compound  space group  system  functional  remark  result  experimental value
Sr5Al5Sn  P-6m2  -  r²SCAN  metallic, and in good metals electrons carry most of the heat  K/G 1.59; longitudinal wave speed cL 4.43 km/s; transverse sound velocity 2.59 km/s; mean acoustic wave velocity 2.88 km/s; Debye temperature TD 279 K; minimal lattice thermal conductivity (k_min) 0.57 W/m-K  -
Al₅ScY₄  P4/mmm, #123  -  PET-OMat-S (machine-learned potential)  without LO-TO splitting  top zone-centre optical mode 260 1/cm  -
WTb₃B₇  Cmcm, #63  n-type carriers  r²SCAN with spin–orbit coupling  The undoped crystal's own electrons and holes change the coefficient by 10 μV/K or more up to 10²¹ per cm³ at 300 K, up to 10²¹ at 600 K and up to 10²¹ at 900 K, and the second set's often at heavier doping and lower temperature too. Those values hang on the overlap, and on giving electrons and holes the same relaxation time. r2SCAN can close a real gap. In the DFT code and without spin-orbit coupling, HSE06 gives these bands no gap  highest power factor normalised by the relaxation time at 300 K 5.8 ×10¹⁰ W/(m K² s); highest power factor normalised by the relaxation time at 600 K 8.8 ×10¹⁰ W/(m K² s); highest power factor normalised by the relaxation time at 900 K 5.4 ×10¹⁰ W/(m K² s)  -
Ca₅Te₃SSe  Cm, #8  -  r²SCAN  without LO-TO splitting  top zone-centre optical mode 227 1/cm  -
Ba6Sn2OS  Fm-3m  -  r²SCAN+rVV10  -  Ba-5d N(EF) per eV per Ba atom 0.030; Sn-5s N(EF) per eV per Sn atom 0.00; Sn-5p N(EF) per eV per Sn atom 0.004; O-2p N(EF) per eV per O atom 0.00; S-3p N(EF) per eV per S atom 0.00  -
OsRb₂BrCl₆  P1̄, #2  -  r²SCAN+rVV10  -  net magnetization 0.00 μB per atom  -
RuBiSe  P2₁/c, #14  n-type carriers  HSE06 with spin–orbit coupling  -  highest power factor normalised by the relaxation time at 300 K 8.7 ×10¹⁰ W/(m K² s); highest power factor normalised by the relaxation time at 600 K 27 ×10¹⁰ W/(m K² s); highest power factor normalised by the relaxation time at 900 K 45 ×10¹⁰ W/(m K² s)  -
GeS  P6₃mc, #186  at 600 K  r²SCAN+rVV10  -  κph ∥ a 3.0 W/m-K; phonon thermal conductivity along b 3.0 W/m-K; lattice thermal conductivity along [001] 0.69 W/m-K  -
TiMg₄N₄  P1̄, #2  -  r²SCAN  -  electron–LO-phonon coupling constant αe 0.977; polaron binding energy for electrons 80 meV; polaron-renormalized electron effective mass 0.58 m_0; Fröhlich polaron coupling constant for holes 2.76; polaron binding energy for holes 229 meV  -
V₃CaO₅  P2₁/m, #11  -  r²SCAN+U shifted to the HSE06 gap  -  photon energy at which the direct absorption coefficient reaches 10 μm⁻¹ 1.37 eV; photovoltaic efficiency limit of a 0.5 μm film from direct optical transitions 32.4 %  -
R3m MoS2(0001) on F-43m SiC(111)B  -  -  r²SCAN+rVV10 with HSE06 band edges  -  hole barrier from MoS₂ into SiC 0.0764 eV; electron barrier from SiC into MoS₂ -0.737 eV  -
ZnBaOS  P6₃mc, #186  -  MS0  -  calculated Eg 2.91 eV  ZnBaOS (Cmcm): band gap 3.9 eV (powder, diffuse reflectance)
Al₂Ag₂TeSe₃  C2, #5  Hᵢ, in the growth that favours it most  r²SCAN+rVV10 with HSE06 band edges  -  defect formation energy at the valence band maximum (q = +1) 0.72 eV; defect formation energy at the valence band maximum (q = 0) 2.17 eV; defect formation energy at the valence band maximum (q = -1) 3.01 eV  -
AgAu₃(100) surface  I4/mmm, #139  8.1 Å film  r²SCAN+SOC  -  E_vac − EF 4.82 eV  -
InPd₆Sr₂Si  C2/m, #12  -  r²SCAN  -  reflectance at 450 nm 54 %; reflectance at 550 nm 51 %; reflectance at 633 nm 49 %; reflectance at 650 nm 49 %  -
Pt₃U₃Sb₄  I4̄3d, #220  -  HSE  -  calculated Eg 1.06 eV  -
WAlCN  P3m1, #156  -  HSE  doubtful: it includes the strain energy of another functional's geometry  formation energy from the elements -0.19 eV/atom  -
Al₅CoSc₃  Amm2, #38  -  r²SCAN  -  average interband contribution to Im(ε) in the 800–2500 nm range 32  -
CuZr₃Hf₃Sb₂  P6̄2m, #189  -  r²SCAN  -  average interband contribution to Im(ε) in the 800–2500 nm range 30  -
In₇MgBa₂  P4̄m2, #115  -  r²SCAN  -  product of resistivity and electron mean free path along the least favourable axis 69.8 ×10⁻¹⁶ Ω m²  -
In₃BiSr₂O₈  R3m, #160  -  r²SCAN  -  electron density-of-states effective mass 0.67 m_0; 300 K effective density of conduction-band states NC 1.4e+19 per cm³; energy separation between the two lowest conduction bands 0.93 eV; hole effective mass mh* 1.2 m_0; m*_DOS,h 4.6 m_0; valence band effective density of states Nv at 300 K 2.5e+20 per cm³  -
PdAg₂Rb₂Cl₆  C2/m, #12  -  r²SCAN+rVV10  -  energy separation between the two highest valence bands 0.16 eV  -
NiZnSe₂  Pmm2, #25  -  r²SCAN  -  mass per unit volume 5.42 g/cm3; decomposition energy (negative if stable) 109 meV per atom; atomization energy per atom 3.28 eV/atom  -
YBaKSi₂O₇  P2₁/c, #14  V_Ba, in the growth that favours it most  r²SCAN with HSE06 band edges  further charges may be stable  formation energy ΔEf with the Fermi level at the center of the bandgap -0.19 eV  -